Simulation summary

Cs2PbF4 [I4/mmm] by r²SCAN -> calculated band gap 3.83 eV
SrNiRuSi2 [I-4m2] by r²SCAN -> calculated band gap 0.00 eV
AcAgS2 [P21/c] by r²SCAN -> calculated band gap 1.85 eV
C9H15NO2 [P1] by HSE06 -> calculated band gap 5.25 eV
Sr3W2N6 [I4/mmm] by r²SCAN -> calculated band gap 0.00 eV
La3ZnO [Imma] by r2SCAN+rVV10 -> calculated band gap 0.00 eV
calcite-type strontium carbonate by HSE06 -> calculated band gap 6.50 eV
Li2HfAsP [P3m1] by HSE06 -> calculated band gap 0.00 eV
Pb5S2SeTe2 [I4mm], P = 2 GPa by HSE03 -> calculated band gap 0.56 eV
PbSi5 [Fmm2] by r²SCAN -> calculated band gap 0.00 eV
YOH [F-43m], in the LaOH lattice by HSE06 -> calculated band gap 4.62 eV [expt.: YOH (fcc): optical gap 3.6 eV (film, direct allowed transitions, approximate value)]
MgxPd1−xF2 (x = 0.5) [P42/mnm], randomly substituted solid solution by HSE06 -> calculated band gap 3.61 eV
GaAl4N5(110) slab [I4/m], 4.6 Å thin film by HSE06 -> calculated band gap 2.58 eV
CdZn2Se3 [P3m1] by B1WC -> calculated band gap 1.70 eV
Ti4Mn [I4/m] by AM05 -> calculated band gap 0.00 eV
InNbF6 [R-3m] by r²SCAN -> calculated band gap 3.13 eV
BaEr2ZnO5 [Pnma] by B3LYP (remark: 4f levels left out) -> calculated band gap 5.09 eV
SnSiO4 [P312], P312 configuration, 88% heteroatomic pairs by PBEsol -> calculated band gap 2.95 eV
TlEr2Cu3S5 [Cmcm] by r²SCAN (remark: 4f levels left out) -> calculated band gap 1.65 eV
YHf2B6 [P6/mmm] by r²SCAN -> calculated band gap 0.00 eV
CaSc2PdPt [Cmcm] by r²SCAN -> calculated band gap 0.00 eV
ZrSi2C3 [Imm2] by B3LYP -> calculated band gap 1.72 eV
Mn2(PO4)F [C2/c] by HSE06 -> calculated band gap 4.64 eV
CsCr3Te5 [C2/m] by HSE06 -> calculated band gap 0.00 eV
BaSiSe3 [C2/m] by HSE06 -> calculated band gap 2.98 eV
Mn2Co4NiSiB2 [P4/mbm] by r²SCAN -> calculated band gap 0.00 eV
KLi2CuI4 [I-42m] by HSE06 -> calculated band gap 4.08 eV
LiPaNS [R-3m] by HSE06 -> calculated band gap 0.71 eV
FeSi [Pm-3m], -1% uniaxial strain along [001] by PBEsol+DMFT -> calculated band gap 0.00 eV [expt.: unstrained FeSi (B20 cubic chiral, P213): band gap 0.06 eV (single crystal, electrical resistivity)]
BaPt6Ga4 [P-6m2] by r²SCAN -> calculated band gap 0.00 eV
Zn4Cu3 [I4/mmm], under uniaxial strain of -3% in the [110] direction by HSE06 -> calculated band gap 0.00 eV
FePt3Ga [C2/c], (100) surface, 6.5 Å film by r2SCAN+rVV10 -> calculated band gap 0.00 eV